compound & space group & case & theory & result & lab value \\
\hline
O$_8$Ti$_3$Zn$_2$ & C2/m & - & HSE06 & electronic permittivity 4.60; refractive index 2.15; birefringence 0.344; reflectance below the gap 0.133; electronic polarisability 18.8 Å³ per formula unit & - \\
NbRh & P2/m & at a pressure of 12 GPa & r2SCAN & volume 15.0 Å³ per atom & NbRh (P4/mmm) at ambient pressure: volume 15.38 Å³/atom (diffraction) \\
orthorhombic SrZnO$_2$(001)/orthorhombic SrCO$_3$(001) stack & - & - & r2SCAN+rVV10 with HSE06 band edges & valence offset (film less substrate) 1.14 eV; conduction offset (film less substrate) -1.41 eV & - \\
Cd4Al6MoO16 & I-43m & - & r2SCAN & bulk over shear modulus 2.74; longitudinal sound speed 5.79 km/s; transverse sound speed 2.87 km/s; mean sound speed 3.22 km/s; Debye temperature 394 K; minimum lattice thermal conductivity 1.1 W/(m K) & - \\
CaCr$_6$Sn & R-3 & - & r2SCAN & magnetic moment 0.00 μB per atom & - \\
manganese metasilicate (MnSiO$_3$) & P2$_1$/c & - & LDA & formation energy -2.37 eV per atom & MnSiO3 (P-1): formation enthalpy -315.7 kcal/mol, or -2.738 eV/atom (298 K, crystalline) \\
Cu$_2$MgSe$_4$Ti & P-42m & temperature: 300 & Boltzmann equation in PET-MAD, on a structure that the potential relaxed and DFT didn't & share of the lattice thermal conductivity that is tunnelling between modes at 300 K by the Boltzmann equation in a learned potential 0.98 %; share of the heat-carrying phonons' scattering that is by four-phonon collisions at 300 K by the Boltzmann equation in a learned potential 15.3 %; free path beyond which half of the heat is carried at 300 K by the Boltzmann equation in a learned potential 93.2 nm; lattice thermal conductivity along a at 300 K by the Boltzmann equation in a learned potential 5.52 W/(m K); lattice thermal conductivity along b at 300 K by the Boltzmann equation in a learned potential 5.52 W/(m K); lattice thermal conductivity along c at 300 K by the Boltzmann equation in a learned potential 5.03 W/(m K) & - \\
TlCuSe2 & I-42d & - & rev-vdW-DF2 & lattice constant a 5.921 Å; lattice constant c 11.932 Å & a = 5.844, c = 11.65 Å (chalcopyrite, L.T., 298 K) \\
rock-salt barium oxide & Fm-3m & +2.4% (001) biaxial strain & optB88-vdW & energy relative to the unstrained cell 10.83 meV/atom; mean in-plane stress, positive in tension 3.138 GPa & - \\
ordered CdSiAs$_{0.5}$P$_{1.5}$ & C2 & cadmium vacancy defect, under the most favorable growth conditions for the defect & r2SCAN with HSE06 band edges & formation energy with Fermi level in mid gap 1.62 eV & - \\
AgBa$_2$In$_3$Mg$_4$ & P-4m2 & - & r2SCAN & mean Bader basin volume (Ba) 30.9 Å³; mean Bader basin volume (Mg) 10.5 Å³; mean Bader basin volume (Ag) 36.1 Å³; mean Bader basin volume (In) 50.9 Å³ & - \\
AuSeTe$_2$Y$_4$ & P2/m & - & r2SCAN+rVV10 & electrons per atom (filled shells, Te 5p) 4.6; band centre from the Fermi level (filled shells, Te 5p) -4.02 eV; electrons per atom (filled shells, Se 4p) 4.6; band centre from the Fermi level (filled shells, Se 4p) -4.79 eV & - \\
O$_6$Os$_2$Sr & P-31m & temperature: 300, grain: 50 & Boltzmann equation in r2SCAN & mean width of the phonons, as a share of their frequency, at 300 K by the Boltzmann equation in r2SCAN 1.25 %; share of the lattice thermal conductivity that is tunnelling between modes at 300 K by the Boltzmann equation in r2SCAN 2.65 % & - \\
Si$_2$WZr$_2$ & P4/mbm & - & r2SCAN+SOC & volume 17.0 Å³ per atom & - \\
BiMgNaS$_3$ & P2$_1$/m & - & r2SCAN & volume 21.6 Å³ per atom & - \\
C54 RuAl$_2$(001)/rhombohedral AlF$_3$(0001) stack & - & - & r2SCAN+rVV10 with HSE06 band edges & valence offset (film less substrate) 7.35 eV; conduction offset (film less substrate) -2.80 eV & - \\